r2SCAN+rVV10 gives CaLa3S4 (Pm-3m, #221) a ħω_p of 4.97 eV, an rms electron group velocity at E_F of 7.48 ×10⁵ m/s and a product of electrical resistivity ρ and carrier mean free path λ of 15.3 ×10⁻¹⁶ Ω m².
PBEsol+D3 gives AlPSSi (P3m1, #156) a calculated direct gap E_g,dir of 1.882 eV.
r2SCAN+rVV10 predicts that MnNb2Te6 (C2/m) has a d_NN(Mn–Te) of 2.69 Å and a d_NN(Nb–Te) of 2.77 Å.
r2SCAN+rVV10 gives La4SnSe3 (I4/mmm) a 11 component of the elastic stiffness tensor in Voigt notation of 163 GPa, a 12 component of the elastic stiffness tensor in Voigt notation of 17.2 GPa, a 13 component of the elastic stiffness tensor in Voigt notation of 17.4 GPa, a 33 component of the elastic stiffness tensor in Voigt notation of 169 GPa, a 44 component of the elastic stiffness tensor in Voigt notation of 21.7 GPa and a 66 component of the elastic stiffness tensor in Voigt notation of 22.8 GPa.
r2SCAN+U gives cubic CuO4Rh2 a V/N of 11.1 Å3/atom. Experimentally, CuO4Rh2 (I41/amd) has a volume of 10.76 Å³/atom (295 K, diffraction).
r2SCAN+rVV10 predicts that a Pb-on-Ga substitution (site 2 of 2) in GaInSe2 (Pmm2, #25) (on 1 of 8 sublattice sites) (remark: doubtful: it includes the strain energy of another functional's geometry) has a ΔE_sub of 1.45 eV.
r²SCAN predicts that Sc4Ni2PdIn (R-3m) has a real part of the relative permittivity at 633 nm of 2.4 and an optical dielectric constant (imaginary part, 633 nm) of 11.
r²SCAN gives CdZnO2 (P3m1) a 4d orbital population per Cd atom (occupied states) of 9.9, a centre of gravity of the occupied Cd 4d states with respect to the top of the valence band of -6.78 eV, a 3d orbital population per Zn atom (occupied states) of 9.9, a centre of gravity of the occupied Zn 3d states with respect to the top of the valence band of -5.06 eV, a 2p orbital population per O atom (occupied states) of 5.3 and a centre of gravity of the occupied O 2p states with respect to the top of the valence band of -2.58 eV.
r2SCAN+rVV10 gives Ag2Ba3Te4 (C2/m, #12) an effective hole mass 11° away from the [10−1] direction of 0.54 m_e, a hole effective mass along b of 0.76 m_e and an effective hole mass 18° away from the [101] direction of 1.1 m_e.
r²SCAN predicts that the a-ZrO2–largely disordered Y3Mg interface (remark: a learned potential made the glass; this method failed its lab check) has an effective work function of 3.575 eV.
LDA gives S2SeSnTeZr (Pm, #6) (superlattice with 1/1 periodicity) (remark: doubtful: it includes the strain energy of another functional's geometry) a formation energy from the elements of -0.83 eV/atom.
r2SCAN with HSE06 band edges predicts that BaSi2O5 (C2/c) (remark: only lower bounds) has a p-type Fermi-level pinning energy relative to the valence band maximum of 1.41 eV and a depth of the n-type pinning level below E_C of 0.70 eV.
r²SCAN predicts that the (103) surface of CaCo2As2 (I4/mmm) (ending in Co over As) has a direction-averaged surface stress (tensile positive) of 0.9 N/m.
r²SCAN gives AuBi2NdO4 (P4/mmm, #123) (remark: 4f levels left out) a calculated bandgap energy of 1.32 eV.
r2SCAN+rVV10 predicts that I5LiRb4 (R-3m, #166) has a CBM effective mass of 0.34 m_e.
r²SCAN predicts that Mg2NiPdRh2Zn2 (P-4m2, #115) has a real part of the relative permittivity at 633 nm of -5.1 and an optical dielectric constant (imaginary part, 633 nm) of 19.